DFT results

When Sr₂S₂O₇ (space group Cm, no. 8) is calculated with HSE06 hybrid DFT, the computed direct band gap is 6.69 eV and the computed band gap with SOC is 6.64 eV. We ran r2SCAN meta-GGA on CaAl2O4 (space group P21/m) and found that its total magnetic moment per atom is 0.00 μ_B/atom. We ran r2SCAN meta-GGA on K₂Zn₂O₃ (potassium zinc oxide) (space group C2/m, no. 12) and found that its volume is 15.0 A^3/atom. We ran r2SCAN meta-GGA on PdAu₁₄Sn intermetallic (space group Amm2, no. 38) and found that its Au–Au nearest-neighbor distance is 2.84 Å and its first-neighbor distance r(Pd–Sn) is 2.86 Å. We ran r2SCAN meta-GGA on BaCu₂Sn₂ intermetallic (space group P4/nmm, no. 129) and found that its free-carrier plasma energy without interband screening is 5.07 eV, its smallest eigenvalue of the unscreened plasma frequency tensor is 3.69 eV, its lowest plasmon energy ħω_pl is 11.86 eV, its plasmonic FOM (−Re ε/Im ε) at 633 nm is 0.56, its solar absorptance αs (opaque) is 41 % and its luminous transmittance T_lum for a 10 nm thin film is 46 %. When Li₈Pb₃ intermetallic (space group R3̄m, no. 166) is calculated with HSE06 + spin-orbit coupling, the intrinsic conductivity normalised by the relaxation time τ at room temperature is 310 ×10¹⁸ per Ω m s, the intrinsic conductivity normalised by the relaxation time τ at 600 K is 310 ×10¹⁸ per Ω m s and the intrinsic conductivity normalised by the relaxation time τ at 900 K is 310 ×10¹⁸ per Ω m s. When Ruddlesden–Popper Rh₂Sr₃O₇ is calculated with r2SCAN meta-GGA, the total magnetic moment per atom is 0.17 μ_B/atom. When Li₂Y₂PaS₆ (lithium yttrium protactinium sulfide) (space group C2/m, no. 12) is calculated with r2SCAN meta-GGA, the conduction-band density-of-states effective mass is 1.1 m_e, the CB effective density of states at room temperature is 2.8e+19 cm⁻³, the energy of the next same-spin conduction band above the lowest conduction band is 0.19 eV, the separation between Ec↑ and Ec↓ is 0.11 eV, the mh* is 36 m_e and the DOS effective mass m*_DOS (holes) is 11 m_e. When LaY₄Au₅ intermetallic (space group P4/mmm, no. 123) is calculated with r2SCAN meta-GGA (remark: metallic, and in good metals electrons carry most of the heat), the Pugh's ratio B/G is 2.90, the longitudinal wave velocity is 3.56 km s⁻¹, the transverse wave speed cT is 1.73 km s⁻¹, the Debye-averaged speed of sound is 1.95 km s⁻¹, the characteristic Debye temperature Θ is 202 K and the κL,min is 0.47 W/m·K. When free holes in BaCa₂V₂O₈ (barium calcium vanadium oxide) (space group R3̄, no. 148) is calculated with HSE06 + spin-orbit coupling (remark: The holes are so heavy that they may hop rather than move in bands, which the calculation assumes), the maximum PF/τ at room temperature is 24 ×10¹⁰ W/(m K² s), the maximum PF/τ at 600 K is 26 ×10¹⁰ W/(m K² s) and the maximum PF/τ at 900 K is 25 ×10¹⁰ W/(m K² s). We ran r2SCAN meta-GGA on Y₃Al₂Sn₄ intermetallic (space group C2/m, no. 12) and found that its ε1 at 633 nm is 7.0 and its ε″(633 nm) is 24. We ran B3LYP on Li₂SO₄·H₂O (space group P2₁, no. 4) and found that its volume is 10.6 A^3/atom. In the lab, it shows a volume of 10.33 Å³/atom (diffraction). We ran r²SCAN + spin-orbit coupling on potassium lead tribromide (space group R3c, no. 161) and found that its r2SCAN+SOC band gap is 1.83 eV. When Bi₂Al₄O₉ (bismuth aluminum oxide) (space group Pbam, no. 55) is calculated with G0W0 with spin-orbit coupling, the computed bandgap is 4.82 eV. We ran r2SCAN meta-GGA on Zr₆SiAs₂ (space group P6̄2m, no. 189) and found that its occupation n_4d per Zr atom is 3.2, its mean energy of the filled zirconium 4d states measured from the Fermi level is -2.08 eV, its occupation n_3p per Si atom is 2.9, its mean energy of the filled silicon 3p states measured from the Fermi level is -3.18 eV, its occupation n_4s per As atom is 1.5 and its mean energy of the filled arsenic 4s states measured from the Fermi level is -11.98 eV. We ran r²SCAN+rVV10 on C₁₂H₁₆ClN (space group P2₁, no. 4) and found that its energy separation ΔE to the next valence band is 0.14 eV.